Computed values

With r2SCAN meta-GGA, we obtain for SnO(SO4) (C2/c, monoclinic) a stiffness coefficient c44 of 17.3 GPa, a stiffness coefficient c55 of 74.0 GPa, a stiffness coefficient c66 of 24.2 GPa, a stiffness coefficient c15 of 16.1 GPa, a stiffness coefficient c25 of 22.4 GPa and a stiffness coefficient c35 of -30.6 GPa. With HSE06 hybrid DFT, we obtain for LaCo2AlO5 (lanthanum cobalt aluminum oxide) (P-1, triclinic) a theoretical E_g^dir of 3.62 eV and a theoretical density of 6.39 g/cm3. With r2SCAN meta-GGA, we obtain for the Sr-Mg-Sn compound Sr3Mg7Sn4 (C2/m, monoclinic) a stiffness coefficient c11 of 87.8 GPa, a stiffness coefficient c12 of 19.0 GPa, a stiffness coefficient c13 of 11.8 GPa, a stiffness coefficient c22 of 85.6 GPa, a stiffness coefficient c23 of 31.0 GPa and a stiffness coefficient c33 of 67.1 GPa. With HSE06 hybrid DFT, we obtain for a copper interstitial defect in a-Nb2O5 (averaged over sites) (remark: this method failed its lab check; a learned potential made the glass; the carrier often lies away from the defect) a (0/+) defect level above the top of the valence band of 3.89 eV, a (0/+) defect level below the bottom of the conduction band of 0.42 eV, a (-/0) defect level above the top of the valence band of 3.94 eV, a (-/0) defect level below the bottom of the conduction band of 0.37 eV, a (-/+) defect level above the top of the valence band of 3.92 eV and a (-/+) defect level below the bottom of the conduction band of 0.39 eV. Calculations on Ca2MnNbO6 (P21/c) with r2SCAN meta-GGA yield a magnetic moment per atom of 0.0 μB/atom. With r2SCAN meta-GGA, we obtain for HfRhIrZn (F-43m) a superconducting critical temperature T_c at μ* = 0.10 of 0.00 K and a superconducting critical temperature T_c at μ* = 0.16 of 0.00 K. Calculations on titanium substituting for vanadium in calcium metavanadate (CaV2O6) (C2/m, monoclinic) (1 out of 6) with DD-PBE0 yield a theoretical occupied-unoccupied gap of 2.860 eV, a total magnetic moment per cell of 1 Bohr magnetons and a maximum site-projected spin moment of 0.584 Bohr magnetons. Calculations on cesium tetrachloropalladate(II) (Cs2PdCl4) (P4/mmm, tetragonal) (T = 300 K) with r²SCAN+rVV10 yield a κ_ph ∥ a of 0.70 W m⁻¹ K⁻¹, a LTC along the b-axis of 0.70 W m⁻¹ K⁻¹ and a phonon thermal conductivity parallel to c of 0.93 W m⁻¹ K⁻¹. Calculations on the barium 3d core state in cubic barium tin oxide (Pm-3m, cubic) (reference: barium, in space group 229) with r2SCAN meta-GGA yield an E_B referred to the valence-band maximum (VBM) of 777.70 eV, a XPS chemical shift of -2.80 eV, an initial-state contribution to the core-level shift of -4.69 eV and a final-state contribution to the core-level shift of 1.89 eV. With G0W0@HSE06, we obtain for perovskite neodymium scandate (r²SCAN-relaxed geometry) (remark: 4f levels left out) a theoretical band gap E_g of 7.4 eV. Experimentally, NdScO3 (Pnma) has a band gap of 5.52 eV (film, ellipsometry). Calculations on Nb2WVS8 (niobium tungsten vanadium sulfide) (Cmmm, orthorhombic) with r2SCAN meta-GGA yield a theoretical density of 4.795 g/cm3, a mean nearest-neighbor separation of 2.388 angstrom, a cell length a of 8.338 angstrom, a b lattice parameter of 8.357 angstrom, a c of 6.730 angstrom and an average of the 3 shortest interatomic distances from the S site of 2.420 angstrom. Calculations on Tb2Cu(SO4)2(OH)4 (P21/c) with r2SCAN meta-GGA (remark: 4f levels left out; 4f moments left out) yield a linear pressure coefficient of E_g of 0.9 meV/GPa, a theoretical volumetric deformation potential of the energy gap of -0.07 eV, a theoretical dE_g^dir/d ln V of -0.01 eV, a slope of ln(magnetic moment) vs. ln(volume) of 0.03 and a bulk modulus of 78.9 GPa. Calculations on CaSn2Sb2 (Cmcm) with r²SCAN+rVV10 yield a real permittivity ε′ at 633 nm of -20 and an imaginary part of the dielectric function at 633 nm of 36. With r2SCAN meta-GGA, we obtain for the Pd-Cu-Au compound PdCu3Au7 (P3m1, trigonal) a V/N of 17 Å^3/atom. With r²SCAN+rVV10, we obtain for F-43m GaP(110) on Fm-3m ThO2(110), fit 4 a work of interfacial separation of 0.620 J/m2, a shortest nearest-neighbor distance across the interface of 1.83 angstrom and an interfacial dipole energy of 2.09 eV. Calculations on PtGeSe4 (C2/m, monoclinic) (T = 300 K) with r²SCAN+rVV10 yield a cubic anharmonic force as a percentage of the harmonic force at classical thermal displacements of 15, a percentage contribution of four-phonon processes to the scattering of heat-carrying phonons of 5 and a tunnelling contribution as a percentage of thermal conductivity of 1.